Simulation summary

HgZn6Se7 in R3m; PET-MAD-S 1.6 (machine-learned potential); stiffness matrix element C44 23.05 GPa; Poisson's ratio (Voigt–Reuss–Hill average) 0.305; longitudinal wave speed cL in a polycrystal 4.014 km s⁻¹; polycrystalline shear wave velocity 2.127 km s⁻¹; Debye temperature from elastic constants 246.7 K
La3InB in Pm-3m; r²SCAN; modulus of rigidity 25 GPa; Young modulus 65 GPa
RbNiIrCl₆ in P312; r2SCAN+U+rVV10 shifted to the HSE06 gap; long-wavelength refractive index 1.83; high-frequency dielectric constant ε∞ 3.35; refractive index at a wavelength of 589 nm 1.87; Δn (long-wavelength limit) 0.053; birefringence (λ = 589 nm) 0.066; Abbe value 26
TaB₂ (tantalum diboride) in I4₁/amd; r²SCAN; mean Ta Bader volume 11.1 Å³; mean B Bader volume 8.1 Å³
Sc₅As₄S in Immm; r²SCAN; formation energy per atom -1.72 eV per atom
Y₂Sc₂Sn₂N in I4/mmm; r²SCAN; calculated electronic band gap 0.00 eV
Hf₄MnIr₃ in I4/mmm; r²SCAN; real part of the dielectric function at 633 nm 8.3; imaginary dielectric function ε2(633 nm) 22
CdGa2SiO6 in P-3m1; LDA; CBM effective mass 0.25 m₀
AlGaN (Al fraction 0.25)/InAlN (In fraction 0.375) heterostructure, (0001) orientation, at the in-plane lattice constant of ZnO; HSE06 + spin-orbit coupling; conduction band lineup (second layer measured from the first layer) -0.569 eV; calculated energy gap of the first layer 3.445 eV
Sc₂NiCu₆ in C2/m; r²SCAN; interband contribution to ε2 at 0.5 eV 72; interband contribution to ε2 at 0.75 eV 39; interband contribution to ε2 at 1 eV 30; interband contribution to ε2 at 1.25 eV 25; interband contribution to ε2 at 1.5 eV 23; interband contribution to ε2 at 2 eV 19
In3IBrCl in P21/m; r2SCAN+rVV10; electric field gradient Vzz at I 4.65 ×10²¹ V/m²; asymmetry parameter of the electric field gradient at I 0.58; magnitude of the I quadrupole coupling constant 77.3 MHz; I NQR frequency ν_NQR (highest line) 21.9 MHz; electric field gradient Vzz at Br 1.07 ×10²¹ V/m²; asymmetry parameter of the electric field gradient at Br 0.91
Th(SO₄)(TeO₃) in P2₁/c; r2SCAN+rVV10; stiffness matrix element C44 36.7 GPa; stiffness matrix element C55 26.9 GPa; stiffness matrix element C66 32.8 GPa; stiffness matrix element C15 -8.2 GPa; stiffness matrix element C25 0.8 GPa; stiffness matrix element C35 0.4 GPa
Mg₂Sc₂MnS₆ in C2/m; PBEsol; volume 18.8 Å³ per atom
NaEuCu2F8 in I422; r2SCAN+U; saturation magnetic polarisation Js 0.62 T
SrGeS₂ in Pm, absolute temperature 600 K; r²SCAN; phonon frequency below which 50% of the heat is carried 55 cm^-1; phonon frequency below which 90% of the heat is carried 145 cm^-1
Cs₈OI₃Br₃ in R3̄m; r2SCAN+rVV10; magnitude of the I quadrupole coupling constant 55.7 MHz; I NQR frequency ν_NQR (highest line) 16.3 MHz; electric field gradient Vzz at Br 1.62 ×10²¹ V/m²; asymmetry parameter of the electric field gradient at Br 0.13; magnitude of the Br quadrupole coupling constant 12.1 MHz; Br NQR frequency ν_NQR (highest line) 6.06 MHz
KTlGe₂H₆ in Pm; PET-OMat-S (machine-learned potential) (remark: without LO-TO splitting); highest phonon wavenumber at q = 0 (without LO–TO splitting) 1748 cm^-1
Sc₄CTeS in Imma; PBEsol; volume 21.5 Å³ per atom
IrSn₂ in P4₂/mnm; r²SCAN; volume 24.8 Å³ per atom; vs experiment: IrSn2 (Fm-3m): volume 21.22 Å³/atom (diffraction)
IrPt₂Sn₄ in R3̄m; r²SCAN; formation energy per atom -0.42 eV per atom
Sb₂PoTe₂ in R3̄m; r2SCAN+rVV10; calculated electronic band gap 0.00 eV
TiOs₂Si in Fm3̄m; PET-MAD-S 1.6 (machine-learned potential); lowest optical phonon frequency at Γ (imaginary shown as negative) 196.8 cm^-1
Mg3Zr2Ti2 in Cmmm; r²SCAN; spectral extent of optical hyperbolicity 0.00 eV; ⟨ε2^inter⟩ (800–2500 nm) 49
Gd3AlC in Pm-3m, -1.2% biaxial strain in the (001) plane; SevenNet-0 (machine-learned potential); volume 23.7 Å³ per atom
LuNbSe₄ in C2/c, +1% biaxial strain parallel to (001), zero out-of-plane strain; r²SCAN; average nearest-neighbor distance 2.574 Å; minimum first-shell coordination distance d_min of Se 2.445 Å; distance from Se to its farthest first-shell neighbor 2.994 Å
MnS₂ (manganese disulphide) in C2/m; r2SCAN+rVV10; hole effective mass along a 0.31 m₀; m*h,b 0.59 m₀; hole effective mass perpendicular to the ab plane 5.7 m₀
CaMgO₂ (calcium magnesium dioxide) in P4/nmm; B3PW91; calculated lowest direct bandgap 4.866 eV
η-Ta2N3 in Pnma; r²SCAN; mean Ta Bader volume 9.6 Å³; mean N Bader volume 10.1 Å³
InGa₃O₆ in Pna2₁; r²SCAN; density ρ 6.27 g/cm³; formation energy ΔEcp relative to the most competing phases 22 meV/atom; cohesive energy per atom 4.80 eV per atom
antiperovskite Co₃SnC(310) slab in Pm3̄m; r²SCAN; surface energy σ 1.62 J/m^2
Zr₄Fe₅Al in P4/mmm; r²SCAN; N(EF) 0.35 per eV per atom
NaSr3NbO6 in R-3c; r²SCAN; lattice vibrational free energy at 50 K 53 meV/atom; lattice vibrational free energy at 100 K 51 meV/atom; lattice vibrational free energy at 200 K 39 meV/atom; lattice vibrational free energy at 298 K 19 meV/atom; lattice vibrational free energy at 600 K -82 meV/atom; lattice vibrational free energy at 1000 K -272 meV/atom